Q: What does r2SCAN+rVV10 give for Bi4Re2O13 [Pc]?
A: The formation energy is -1.57 eV atom⁻¹.

When ScP (Fm-3m) is measured, the formation enthalpy is -343 kJ/mol (298 K, Knudsen effusion at 1767-2209 K).
Q: What does r2SCAN+rVV10 give for zinc-blende ScP?
A: The formation energy is -1.13 eV atom⁻¹.

Q: What does r2SCAN+rVV10 give for Mg2In2Se5 [C2]?
A: The formation energy is -1.00 eV atom⁻¹.

Task: estimate the r²SCAN result for Li2CuTiO4 [I-4m2].
Answer: formation energy -2.26 eV atom⁻¹

In the lab, LiBH4 (Pnma) shows a formation enthalpy of -190.8 kJ/mol (298 K).
Task: estimate the GGA-PBE result for LiBH4 [I-4].
Answer: formation energy -0.31 eV atom⁻¹

Q: What does SCAN give for LiAsF6 [R-3] (remark: doubtful: it includes the strain energy of another functional's geometry)?
A: The formation energy is -2.53 eV atom⁻¹.

Q: What does r²SCAN give for antiperovskite Sr3SbN [Pm-3m]?
A: The formation energy is -1.13 eV atom⁻¹.

Measurements on ZnCl2 (α, I-42d) find a formation enthalpy of -415.3 kJ/mol, or -1.435 eV/atom (298 K).
Task: estimate the r²SCAN result for ZnCl2 [I-42d] (treated as non-magnetic).
Answer: formation energy -1.38 eV atom⁻¹

Q: What does r²SCAN give for AgTeF6 [Fm-3m]?
A: The formation energy is -1.87 eV atom⁻¹.

Q: What does r2SCAN+rVV10 give for LiMnP [P4/nmm]?
A: The formation energy is -0.76 eV atom⁻¹.

Q: What does r2SCAN+rVV10 give for Rb2CaSnPo4 [Cmc21]?
A: The formation energy is -0.90 eV atom⁻¹.

Task: estimate the r2SCAN+U result for HgNiF6 [R-3m].
Answer: formation energy -1.56 eV atom⁻¹

Q: What does r²SCAN give for Hg2AsF6 [Cmmm]?
A: The formation energy is -1.87 eV atom⁻¹.

Task: estimate the r²SCAN result for CoB [Cmcm].
Answer: formation energy -0.27 eV atom⁻¹

Task: estimate the r2SCAN+rVV10 result for Na2AgBi [Cmcm].
Answer: formation energy -0.34 eV atom⁻¹

Task: estimate the r²SCAN result for SrNi2As2 [I4/mmm].
Answer: formation energy -0.73 eV atom⁻¹

Q: What does r2SCAN+rVV10 give for LiRe2Al3 [P4/mmm]?
A: The formation energy is -0.07 eV atom⁻¹.

Q: What does GGA-PBEsol give for Heusler YPd2In?
A: The formation energy is -0.83 eV atom⁻¹.

Task: estimate the r2SCAN+D4 result for CNCl [P-3m1].
Answer: formation energy 0.35 eV atom⁻¹

Q: What does RPBE give for NiGa2 [P-3m1]?
A: The formation energy is -0.15 eV atom⁻¹.

Task: estimate the r2SCAN+U result for Ba3V4O12 [Cmm2].
Answer: formation energy -2.72 eV atom⁻¹

Task: estimate the PET-OMat-S (machine-learned potential) result for C15 Laves phase BaRh2.
Answer: formation energy -0.05 eV atom⁻¹

Task: estimate the PET-OMAD-S (machine-learned potential) result for ZnSiN2 [P3m1].
Answer: formation energy -0.62 eV atom⁻¹

Task: estimate the r²SCAN result for PaSb2 [P4/nmm].
Answer: formation energy -0.63 eV atom⁻¹